First-principles data

Formula; Symmetry; System; Functional; Remark; Result; experiment
zincblende aluminium phosphide; -; [001] axis strained uniaxially by -2%; PBEsol; -; "hole eff. mass (directional harmonic avg.) 0.341 m_e; ΔE vs. the undeformed cell 2.085 meV/atom; longitudinal stress in uniaxial tension (+) or compression (−) -1.566 GPa"; -
InAl3P2As2; Pm; +2.4% biaxial strain in the (001) plane, other dimensions held; PBE; -; "hole eff. mass (directional harmonic avg.) 0.192 m_e; ΔE vs. the undeformed cell 13.39 meV/atom; average of the two in-plane principal stresses (tension taken as positive) 3.635 GPa"; -
WMoSe3Te; P2/m; -; LDA; -; hole eff. mass (directional harmonic avg.) 1.123 m_e; -
rocksalt lithium fluoride; -; (111) biaxial strain, ε_∥ = +1%, ε_⊥ = 0; revPBE; doubtful; hole eff. mass (directional harmonic avg.) 2.362 m_e; -
orthorhombic Ti2ZrBa3O9; Amm2, no. 38; (100) biaxial strain, ε_∥ = +3%, ε_⊥ = 0; PBE; -; "hole eff. mass (directional harmonic avg.) 1.528 m_e; average of the two in-plane principal stresses (tension taken as positive) 5.385 GPa"; -
monoclinic Zn3CdMg2O6; Cm, no. 8; [001] axis strained uniaxially by -1.5%; PBEsol; doubtful: two programs disagree under PBEsol; hole eff. mass (directional harmonic avg.) 0.777 m_e; -
tetragonal Al2GaN3; I4/mmm, no. 139; (100) biaxial strain, ε = -1.5%; r²SCAN; doubtful; hole eff. mass (directional harmonic avg.) 0.718 m_e; -
delafossite copper(I) aluminate; R-3m, no. 166; -; PBEsol; doubtful; hole eff. mass (directional harmonic avg.) 2.551 m_e; hole mass = 0.9 m_e (delafossite 3R, single crystal, in the basal plane, 300 K, ARPES)
cubic Cs4H3F; Pm-3m, no. 221; -; PBEsol; -; "hole eff. mass (directional harmonic avg.) 0.568 m_e; Hill shear modulus 8.56 GPa; E_Hill 21.16 GPa; frequency of the highest optical mode at Γ in the computed cell 506.6 cm-1; enthalpy of mixing ΔH_mix from the Fm-3m end members CsF and CsH 5.087 meV/atom; Poisson's ratio ν_H in the Hill approximation 0.235"; -
macedonite (lead titanium oxide); -; (001) biaxial strain, ε = -2%; vdW-DF2; -; hole eff. mass (directional harmonic avg.) 0.523 m_e; -
trigonal Hg2MgTe3; P3m1, no. 156; -; r²SCAN; -; hole eff. mass (directional harmonic avg.) 0.094 m_e; -
trigonal ordered In0.75Ga0.25Se0.75S0.25; P3m1, no. 156; -; r2SCAN+rVV10; -; "hole eff. mass (directional harmonic avg.) 0.263 m_e; Hill shear modulus 16.48 GPa; E_Hill 41.62 GPa; stiffness matrix element C11 79.26 GPa; stiffness matrix element C12 26.13 GPa"; -